Simulation summary

Q: What does DFT (r2SCAN) give for HfN (P63/mmc)?
A: The least plasma energy over polarisations is 4.82 eV, the ratio of the second-greatest to the greatest of the three principal plasma energies is 0.81, the share of sunlight that a flat surface absorbs is 22 %, the transmittance of daylight through a film 10 nm thick is 45 %, the plasmonic quality −ε1/ε2 at 633 nm is 2.07 and the reflectance at 633 nm is 83 %.

Q: What does r2SCAN+rVV10 give for NaBiTe$_2$ (No. 166)?
A: The calculated band gap is 1.41 eV.

Q: What does hybrid DFT (HSE06) give for Ni$_2$AgSb (No. 123)?
A: The lowest optical phonon at the zone centre (negative if imaginary) is 30.42 cm⁻¹.

Q: What does DFT (r2SCAN) give for K3Cr11S18 (C2/m)?
A: The rms displacement at 298 K (S, a) is 0.080 Å, the rms displacement at 298 K (S, b) is 0.076 Å and the rms displacement at 298 K (S, c) is 0.083 Å.

Task: estimate the DFT (r2SCAN) result for In$_2$W$_3$O$_{12}$ (indium(III) tungstate) (No. 60).
Answer: electrons per atom (filled shells, In 5s) 0.4, band centre from the valence band top (filled shells, In 5s) -5.38 eV, electrons per atom (filled shells, In 5p) 0.6, band centre from the valence band top (filled shells, In 5p) -3.63 eV, electrons per atom (filled shells, W 5d) 3.2 and band centre from the valence band top (filled shells, W 5d) -3.25 eV

Q: What does DFT (r2SCAN) give for the (112) facet of Ga$_2$GeO$_5$ (No. 141)?
A: The surface energy is 1.13 J/m².

Task: estimate the DFT (r2SCAN) result for In3GaSb4 (Pm-3m).
Answer: density 6.878 g/cm³, mean distance to the nearest neighbour 3.007 Å, lattice constant a 6.015 Å, mean distance from In to its 6 nearest neighbours 3.007 Å and mean distance from Ga to its 6 nearest neighbours 3.007 Å

Q: What does DFT (r2SCAN) give for PrAsS (Pnma)?
A: The electrons per atom (filled shells, Pr 5d) is 1.9, the electrons per atom (filled shells, As 4s) is 1.7, the band centre from the Fermi level (filled shells, As 4s) is -10.61 eV, the electrons per atom (filled shells, As 4p) is 3.4, the band centre from the Fermi level (filled shells, As 4p) is -2.86 eV and the electrons per atom (filled shells, S 3p) is 4.7.

Q: What does hybrid DFT (HSE06) give for H at an interstitial site next to an Y substitutional on Hf (H$_\text{i}$–Y$_\text{Hf}$) in HfSiO$_4$ (hafnium(IV) silicate) (No. 141)?
A: The net spin moment (charge +1) is 1 μB, the net spin moment (charge 0) is 0 μB and the net spin moment (charge -2) is 0 μB.

Q: What does r2SCAN+rVV10 give for Li$_2$Sr$_3$Mg$_2$Bi$_4$ (No. 164)?
A: The electron mass (in the ab plane) is 0.25 m_e and the electron mass (along c) is 1.1 m_e.

Q: What does DFT-PBEsol give for a Cu substitutional on Au (CuAu) in Au$_3$In$_4$ (No. 220) (1 in 12)?
A: The substitution energy is 0.78 eV.

Q: What does DFT (r2SCAN) give for Na$_2$CdGeO$_4$ (No. 82)?
A: The density is 4.22 g/cm³, the energy above competing phases is 17 meV/atom and the cohesive energy is 4.07 eV/atom.

Q: What does DFT (r2SCAN) give for LaFe$_5$As$_3$ (No. 63)?
A: The volume is 16.1 Å³ per atom.

Task: estimate the DFT (r2SCAN) result for CaCu5 (P6/mmm).
Answer: spin polarisation of the current, negative for the minority spin 0.00 %, lowest plasma frequency of any direction 5.60 eV, highest plasma frequency of any direction 7.98 eV, resistivity times mean free path 10.0 10⁻¹⁶ Ω m², resistivity times mean free path, along the best axis 7.0 10⁻¹⁶ Ω m² and resistivity times mean free path, along the worst axis 12.7 10⁻¹⁶ Ω m²

Q: What does r2SCAN+DMFT at 600 K with a fixed double counting, paramagnetic give for LaFeGa$_2$Al$_4$ (No. 123) (double counting: fixed, bands: r2scan, kelvin: 600)?
A: The paramagnet's gap by DMFT is 0.0 eV, the paramagnet's largest lasting local moment along one axis by DMFT is 0.63 μB and the largest instantaneous local moment along one axis by DMFT is 1.67 μB.

Task: estimate the DFT (r2SCAN) result for LiGdAuIn (No. 216).
Answer: mean electron mass 0.44 electron masses

Q: What does DFT (r2SCAN) give for BaAg$_2$SiS$_4$ (No. 23)?
A: The vibrational free energy (50 K) is 35 meV/atom, the vibrational free energy (100 K) is 29 meV/atom, the vibrational free energy (200 K) is 7 meV/atom, the vibrational free energy (298 K) is -26 meV/atom, the vibrational free energy (600 K) is -168 meV/atom and the vibrational free energy (1000 K) is -414 meV/atom.

Task: estimate the DFT (r2SCAN) result for Sc$_2$Re$_3$Si$_4$ (No. 92).
Answer: volume 15.0 Å³ per atom
Experimentally, it has a volume of 15.04 Å³/atom (diffraction).

Q: What does DFT (r2SCAN) give for BiSc$_2$NpO$_8$ (No. 65)?
A: The sizes of spin moments (with spin-orbit coupling, Np) is 0.99 μB.

Task: estimate the DFT (r2SCAN) result for Ti$_3$GeO$_8$ (No. 21).
Answer: shear modulus 68.6 GPa, Young's modulus 185 GPa, Poisson ratio 0.35, density 4.26 g/cm³, hydrostatic bulk modulus 196 GPa and universal anisotropy index 0.43

Q: What does DFT (r2SCAN) give for Ni2InS3 (P-3m1)?
A: The nearest neighbours (Ni–S) is 2.23 Å and the nearest neighbours (In–S) is 2.72 Å.

Q: What does Meep, on r2SCAN+U with the gap of HSE06 give for zircon-type gadolinium orthovanadate (gap: HSE06)?
A: The mask's difference in best focus between two pitches is 15.6 nm and the contrast of the mask's dense lines is 99.9 %.

Task: estimate the DFT (r2SCAN) result for CaNb2O6 (P-31m).
Answer: net moment 0.00 μB per atom

Task: estimate the r2SCAN+rVV10 shifted to the HSE06 gap result for NpBr$_4$ (neptunium(IV) bromide) (No. 12).
Answer: refractive index at long wavelengths 2.09, electronic permittivity 4.37, refractive index at 589 nm 2.29, birefringence at long wavelengths 0.131, birefringence at 589 nm 0.186 and onset of direct absorption at 1 per μm 2.27 eV